[r2SCAN+rVV10 with HSE06 band edges] tetragonal BaHBr(001)/rhombohedral YOF(0001) interface: hole barrier from BaHBr into YOF = 1.71 eV, electron barrier from YOF into BaHBr = -0.87 eV
[BLYP] β-NaFeO2-type zinc germanium dinitride: formation energy per atom = -0.06 eV per atom
[DFT (r2SCAN)] CeHf7O16 (P2): magnetization M = 0.00 μB per atom
[r2SCAN+U+rVV10] Br8Co2CsPd (R-3): electron effective mass = 6.60 m_0
[hybrid DFT (HSE06)] kalicinite (potassium acid carbonate): calculated band gap Eg = 7.20 eV
[DFT (r2SCAN)] GaV2 (I4/mmm): magnetization M = 0.00 μB per atom
[DFT (r2SCAN)] As2BaCu (Fmm2): unscreened Drude plasma energy = 3.04 eV, unscreened plasma energy (minimum over polarisation directions) = 1.07 eV, lowest plasmon energy = 12.73 eV, solar absorptivity of the opaque material = 60 %, width of the hyperbolic region = 0.40 eV
[r2SCAN+U] NaLi2CrCl6 (C2/c): Vzz at the Na nucleus = 0.43 ×10²¹ V/m², EFG asymmetry (Na) = 0.79, magnitude of CQ(Na) = 1.09 MHz, max. NQR freq. (Na) = 0.600 MHz, Vzz at the Li nucleus = -0.043 ×10²¹ V/m², EFG asymmetry (Li) = 0.97
[hybrid DFT (HSE06)] FeLiMgO3 (Imm2): calculated band gap Eg = 3.42 eV
[DFT (r2SCAN)] AgMg6Rh2 (P42/mnm): unscreened Drude plasma energy = 4.64 eV, unscreened plasma energy (minimum over polarisation directions) = 4.38 eV, lowest plasmon energy = 12.36 eV, plasmonic FOM (−Re ε/Im ε) at 633 nm = 0.48, solar absorptivity of the opaque material = 33 %, luminous transmittance of a 10 nm thick film = 33 %
[DFT (r2SCAN)] Cu2PdPt (Cmmm): maximum ρλ over the transport axes = 10.8 ×10⁻¹⁶ Ω m²
[RPBE] NaS2Yb (R-3m): V/N = 23.6 Å^3/atom; vs experimental value: volume 21.68 Å³/atom (293 K, diffraction)